First-principles data

crystal & symmetry & case & experiment & theory & volume [Å³/atom] \\
\hline
PdNi₆Ti & P4/mmm & - & - & DFT (r2SCAN) & 11.6 \\
FrKGaAgCl6 & F-43m & - & - & SCAN & 26.4 \\
Ag₂LaKSb₂ & P3̄m1 & - & - & r²SCAN+rVV10 & 28.8 \\
N2S3O & Cc & - & - & HSE06+D3(BJ) & 18.2 \\
D019 MoCo3 & P63/mmc & +0.5% biaxial strain in the (0001) plane & unstrained MoCo3 (P63/mmc): volume = 11.69 Å³/atom (diffraction) & PET-OMat-S (machine-learned potential) & 11.5 \\
C8H16Cl2S2Se & C2/c & - & - & r²SCAN+rVV10 & 10.2 \\
Y₄As₃ & I4̄3d & - & - & r²SCAN+D4 & 23.5 \\
Sr₆SbAs₂I₃ & C2/m & - & - & r²SCAN+rVV10 & 36.7 \\
Al₂MnI₂Br₆ & C2/m & - & - & r²SCAN+U+rVV10 & 33.8 \\
AuIrSc₂ & P4/mmm & - & - & DFT (r2SCAN) & 17.9 \\
Ru₂MgGe & Cmcm & - & - & DFT (r2SCAN) & 14.8 \\
Y₂LiTe₃ & Immm & - & - & r²SCAN+rVV10 & 28.3 \\